Computed values

Task: estimate the HSE06 result for SnSiO4 in Pnc2.
Answer: lowest optical-branch frequency at the BZ center (negative for an imaginary mode) 151.2 cm⁻¹

Q: What does r²SCAN give for NiSi2 in Fm-3m (+3.6% biaxial strain in the (111) plane, other dimensions held)?
A: The lowest optical-branch frequency at the BZ center (negative for an imaginary mode) is 261.9 cm⁻¹, the phonon resistivity ρph perpendicular to c at T = 300 K is 11.90 μΩ cm, the ρph(300 K) along c is 12.74 μΩ cm, the dimensionless electron–phonon coupling λel-ph is 0.304 and the electronic mean free path at T = 300 K is 11.95 nm.
In experiments on unstrained NiSi2 (Fm-3m), the resistivity is 50 μΩ cm (295 K) and the resistivity is 50 μΩ cm.

Task: estimate the EAM (force field) result for Ti2Ni in I4/mmm (+2.4% biaxial strain in the (001) plane).
Answer: lowest optical-branch frequency at the BZ center (negative for an imaginary mode) 204.2 cm⁻¹

Task: estimate the PET-MAD-S 1.6 (machine-learned potential) result for BaSrCu2S2F2 in P4mm.
Answer: lowest optical-branch frequency at the BZ center (negative for an imaginary mode) 55.25 cm⁻¹

Q: What does HSE06 give for B19 VPt in Pmma (under uniaxial strain of -1.6% in the [010] direction)?
A: The lowest optical-branch frequency at the BZ center (negative for an imaginary mode) is 31.82 cm⁻¹.

Task: estimate the PET-OMAD-S (machine-learned potential) result for ordered Sn0.5Ge0.5S2 in I-4 (ε_biax = +4.5% in the (100) plane, all other strains zero).
Answer: lowest optical-branch frequency at the BZ center (negative for an imaginary mode) 62.22 cm⁻¹

Task: estimate the PBEsol result for ordered Cd0.4Hg0.6S0.6Se0.4 in Imm2 (under biaxial strain of +2.4% in the (001) plane).
Answer: lowest optical-branch frequency at the BZ center (negative for an imaginary mode) 23.75 cm⁻¹

Q: What does BEEF-vdW give for AuF2 in Cmce (+2% uniaxial strain along [001]) (remark: doubtful: it relaxed to a cell whose proportions differ from the given one's by over 8%)?
A: The lowest optical-branch frequency at the BZ center (negative for an imaginary mode) is 14.87 cm⁻¹.

Task: estimate the PET-MAD-S 1.6 (machine-learned potential) result for NaLi3TiS4 in P-43m.
Answer: lowest optical-branch frequency at the BZ center (negative for an imaginary mode) 114.7 cm⁻¹

Q: What does SG4 give for Sr2AgMg in P4/mmm?
A: The lowest optical-branch frequency at the BZ center (negative for an imaginary mode) is 72.36 cm⁻¹.

Q: What does PET-MAD-S 1.6 (machine-learned potential) give for the Ru-Pt-Zn compound RuPt2Zn in P4/mmm?
A: The lowest optical-branch frequency at the BZ center (negative for an imaginary mode) is 77.97 cm⁻¹.

Q: What does r²SCAN give for NiAu4In in P4/mmm (on the lattice of NiAu4Ag)?
A: The lowest optical-branch frequency at the BZ center (negative for an imaginary mode) is 37.07 cm⁻¹.

Q: What does PET-OMat-S (machine-learned potential) give for the Zr-Rh-Pd-Pt compound ZrRhPdPt in Pmmm?
A: The lowest optical-branch frequency at the BZ center (negative for an imaginary mode) is 125.9 cm⁻¹.

Task: estimate the GFN1-xTB (tight binding) result for PbGe8Si3 in P3m1.
Answer: lowest optical-branch frequency at the BZ center (negative for an imaginary mode) 20.10 cm⁻¹

Task: estimate the r²SCAN result for HfO2 (hafnium oxide) in P4_2/nmc.
Answer: lowest optical-branch frequency at the BZ center (negative for an imaginary mode) 68.50 cm⁻¹ and c-axis lattice thermal conductivity at 300 K 3.756 W m-1 K-1
As measured, HfO2 (monoclinic, P21/c) has a thermal conductivity of 1.14 W/(m K).

Q: What does rev-vdW-DF2 give for SnSTe in C2/m (under biaxial strain of +0.8% in the (100) plane)?
A: The lowest optical-branch frequency at the BZ center (negative for an imaginary mode) is 52.31 cm⁻¹.